Calculated properties

Pd5AlSb (#123) by DFT-r2SCAN → net spin moment 0.00 μ_B/atom
K4Cu3Cl10 (#139) by r2SCAN+U → net spin moment 0.00 μ_B/atom
D022 TaAl3 (I4/mmm) by DFT-r2SCAN → net spin moment 0.00 μ_B/atom
CaMnAu2 (#225) by DFT-r2SCAN → net spin moment 1.14 μ_B/atom
AgNbF6 (#148) by r2SCAN+rVV10 → net spin moment 0.00 μ_B/atom
Sc2RhAl3 (#194) by DFT-r2SCAN → net spin moment 0.06 μ_B/atom
Mn2Zn11 (I-43m) by DFT-r2SCAN → net spin moment 0.00 μ_B/atom
CuMn(SeO4)2 (C2/m) by r2SCAN+U → net spin moment 0.00 μ_B/atom
CrAgIn8 (#166) by DFT-r2SCAN (remark: the magnetic order is undecided) → net spin moment 0.00 μ_B/atom
MnSnSe4 (#10) by r2SCAN+rVV10 → net spin moment 0.00 μ_B/atom
RbKTe2 (#189) by r2SCAN+rVV10 → net spin moment 0.00 μ_B/atom
GdScZn4 (#191) by DFT-r2SCAN → net spin moment 1.31 μ_B/atom
FePtNi10 (#12) by HSE12 → net spin moment 1.06 μ_B/atom
Li3La5Ti6Nb2O26 (#3) by DFT-r2SCAN → net spin moment 0.00 μ_B/atom
YCo4Ga (F-43m), -2% uniaxial strain along [001] by DFT-HSE06 → net spin moment 1.20 μ_B/atom [expt.: unstrained YCo4Ga (alloy, P6/mmm): saturation moment per atom 0.7167 μB (4 K, magnetisation to 9 T)]
lanthanum monogermanide (#63) by DFT-r2SCAN → net spin moment 0.00 μ_B/atom